DFT results

DFT (r2SCAN) gives PtFe2Ni (R-3m) a lowest optical phonon at the zone centre (negative if imaginary) of 57.55 cm⁻¹. EAM (force field) predicts that Co4Ni5 (I4/mmm) has a lowest optical phonon at the zone centre (negative if imaginary) of 170.9 cm⁻¹. DFT (PBEsol) gives Y3Ir2Zn (P4/mmm) a lowest optical phonon at the zone centre (negative if imaginary) of 71.00 cm⁻¹ and an electrons' mean free path at 300 K of 10.16 nm. DFT (PBEsol) gives RbCaH3 (Pm-3m) a lowest optical phonon at the zone centre (negative if imaginary) of 103.4 cm⁻¹. DFT (r2SCAN) gives MgO (P63/m) a lowest optical phonon at the zone centre (negative if imaginary) of 136.2 cm⁻¹, a mean lattice thermal conductivity at 300 K of 39.31 W/(m K), a lattice thermal conductivity across the c axis at 300 K of 25.72 W/(m K), a lattice thermal conductivity along the c axis at 300 K of 66.48 W/(m K) and a mean lattice thermal conductivity at 300 K with a single isotope of each element of 41.72 W/(m K). Measurements on MgO (Fm-3m) find a thermal conductivity of 37.7 W/(m K) (298 K) and a thermal conductivity of 60 W/(m K) (295 K). Measurements on MgO (cubic, Fm-3m) find a thermal conductivity of 36 W/(m K). DFT (PBEsol) predicts that SrGa2 (P6/mmm) (+4.5% axial strain in the [1-100] direction) has a lowest optical phonon at the zone centre (negative if imaginary) of 70.47 cm⁻¹. DFT (PBEsol) predicts that CuAu2AsS4 (I-42m) (cell parameters taken from CuAu2AsSe4) has a lowest optical phonon at the zone centre (negative if imaginary) of -37.21 cm⁻¹. DFT (PBEsol) gives IrPS (P213) a lowest optical phonon at the zone centre (negative if imaginary) of 138.7 cm⁻¹, a mean electronic relative permittivity of 14.40, a long-wavelength refractive index (mean over directions) of 3.795 and a birefringence (extraordinary less ordinary index) of 0.000. SevenNet-l3i5 (machine-learned potential) gives Sc4FeCo3 (P4/mmm) a lowest optical phonon at the zone centre (negative if imaginary) of 54.31 cm⁻¹. hybrid DFT (HSE06) gives Mn2B2Si (Cmmm) (-0.8% biaxial strain parallel to (001)) a lowest optical phonon at the zone centre (negative if imaginary) of 170.1 cm⁻¹. MEAM (force field) gives MoPt (Pmma) (+1% uniaxial strain along [001], other dimensions held) a lowest optical phonon at the zone centre (negative if imaginary) of 74.82 cm⁻¹. DFT (r2SCAN) predicts that Ga2GeSe (I-42d) (at p = 4 GPa) has a lowest optical phonon at the zone centre (negative if imaginary) of 64.20 cm⁻¹. DFT (PBEsol) gives GaAl3AsSb3 (P3m1) (+1.2% uniaxial strain along [0001]) a lowest optical phonon at the zone centre (negative if imaginary) of 40.66 cm⁻¹. DFT (PBEsol) gives Ca2AuP (Fm-3m) a lowest optical phonon at the zone centre (negative if imaginary) of 80.84 cm⁻¹, a mean lattice thermal conductivity at 300 K of 1.643 W/(m K) and a mean lattice thermal conductivity at 300 K with a single isotope of each element of 1.651 W/(m K). hybrid DFT (HSE06) gives CaPb2SnTe4 (P2/m) (+2.4% uniaxial strain along [001], other dimensions held) a lowest optical phonon at the zone centre (negative if imaginary) of -38.16 cm⁻¹. r2SCAN+D3(BJ) predicts that VS2 (R-3m) (-0.8% biaxial strain parallel to (0001)) has a lowest optical phonon at the zone centre (negative if imaginary) of 211.5 cm⁻¹. hybrid DFT (HSE06) predicts that TiVAl2 (I4/mmm) has a lowest optical phonon at the zone centre (negative if imaginary) of 107.3 cm⁻¹. DFT (PBEsol) predicts that NbTi2C2 (R-3m) has a lowest optical phonon at the zone centre (negative if imaginary) of 161.3 cm⁻¹. hybrid DFT (HSE06) gives YCuIn5 (P4/mmm) a lowest optical phonon at the zone centre (negative if imaginary) of 63.93 cm⁻¹. Tersoff (force field) predicts that ordered Si0.5Ge0.5 (P-6m2) has a lowest optical phonon at the zone centre (negative if imaginary) of 84.63 cm⁻¹. PET-MAD-S 1.6 (machine-learned potential) gives K2LiAs (R3m) a lowest optical phonon at the zone centre (negative if imaginary) of 104.2 cm⁻¹. DFT (r2SCAN) predicts that Cd2Hg3Te5 (I-4m2) has a lowest optical phonon at the zone centre (negative if imaginary) of 18.43 cm⁻¹. DFT (PBEsol) predicts that CaSO4 (Cmcm) has a lowest optical phonon at the zone centre (negative if imaginary) of -37.27 cm⁻¹. DFT (PBEsol) gives Na2MgGeSe4 (I-4) (at 1 GPa) (remark: doubtful: it relaxed to a cell whose proportions differ from the given one's by over 8%) a lowest optical phonon at the zone centre (negative if imaginary) of 48.50 cm⁻¹. DFT (r2SCAN) gives TiCr3 (Immm) a lowest optical phonon at the zone centre (negative if imaginary) of 211.8 cm⁻¹. PET-OMAD-S (machine-learned potential) predicts that ZnIr2Te4 (Fd-3m) has a lowest optical phonon at the zone centre (negative if imaginary) of 59.66 cm⁻¹, a mean lattice thermal conductivity at 300 K of 7.699 W/(m K) and a mean lattice thermal conductivity at 300 K with a single isotope of each element of 7.789 W/(m K). HISS gives Pd2PtSn (P4/mmm) (-4.5% biaxial strain in the (001) plane) a lowest optical phonon at the zone centre (negative if imaginary) of 78.24 cm⁻¹. hybrid DFT (HSE06) gives Ba2Ag (I4/mcm) (cell parameters taken from Ca2Ag) a lowest optical phonon at the zone centre (negative if imaginary) of -27.65 cm⁻¹. PET-OMAD-S+D3(BJ) (machine-learned potential) gives HgSe (Pnma) (-2.25% biaxial strain in the (100) plane) (remark: doubtful: it relaxed to a cell whose proportions differ from the given one's by over 8%) a lowest optical phonon at the zone centre (negative if imaginary) of 21.90 cm⁻¹. rVV10 predicts that Sn3GeS2Se6 (P3m1) (under uniaxial strain of +2.4% in the [1-100] direction, other dimensions fixed) has a lowest optical phonon at the zone centre (negative if imaginary) of 14.55 cm⁻¹. DFT (r2SCAN) predicts that CoSn4 (Ccce) has a lowest optical phonon at the zone centre (negative if imaginary) of -35.67 cm⁻¹. DFT (PBEsol) predicts that TiGeO4 (I-4m2) (+2.4% biaxial strain parallel to (001)) has a lowest optical phonon at the zone centre (negative if imaginary) of 168.5 cm⁻¹, a mean lattice thermal conductivity at 300 K of 16.74 W/(m K) and a lattice thermal conductivity along the c axis at 300 K of 14.48 W/(m K).